Computed values

[r²SCAN] TiBaOF4 (Pbcm, #57) (remark: without LO-TO splitting): highest optical phonon frequency at Γ = 858 cm⁻¹
[PET-OMat-S (machine-learned potential)] L12 Ru3Nb, (111) biaxial strain, ε = -0.8% (remark: without LO-TO splitting): highest optical phonon frequency at Γ = 205 cm⁻¹
[r2SCAN+U] NbTiO4 (P21/c, #14) (remark: has imaginary modes; without LO-TO splitting): highest optical phonon frequency at Γ = 819 cm⁻¹
[r²SCAN] Sr2ScAlO5 (Cmc21) (remark: without LO-TO splitting): highest optical phonon frequency at Γ = 812 cm⁻¹
[r²SCAN] hexagonal Laves phase Mg2Ca (remark: without LO-TO splitting): highest optical phonon frequency at Γ = 286 cm⁻¹
[PET-MAD-S 1.6+D3(BJ) (machine-learned potential)] ordered InP0.5As0.375Sb0.125 (P3m1, #156) (remark: without LO-TO splitting): highest optical phonon frequency at Γ = 330 cm⁻¹
[PBEsol] InLaTe2 (R3m, #160), uniaxially strained by +2% along [11-20], zero transverse strain (remark: without LO-TO splitting): highest optical phonon frequency at Γ = 129 cm⁻¹
[PET-OMat-S (machine-learned potential)] ordered Ta0.25Nb0.75Mo (Pmmm, #47) (remark: without LO-TO splitting): highest optical phonon frequency at Γ = 247 cm⁻¹
[optB86b-vdW] rock-salt InP (Fm-3m) (remark: without LO-TO splitting): highest optical phonon frequency at Γ = 164 cm⁻¹; vs expt.: InP (zinc blende, F-43m): highest zone-centre phonon = 305 cm⁻¹ (single crystal, 300 K, Raman scattering)
[optB88-vdW] CuCaP (P63/mmc, #194) (remark: without LO-TO splitting): highest optical phonon frequency at Γ = 294 cm⁻¹
[PBEsol] ordered In0.4Ga0.4Al0.2As (I-4m2, #119), (001) biaxial strain, ε = -0.8% (remark: without LO-TO splitting): highest optical phonon frequency at Γ = 364 cm⁻¹
[r²SCAN] BOYS (R-3, #148) (remark: without LO-TO splitting): highest optical phonon frequency at Γ = 1317 cm⁻¹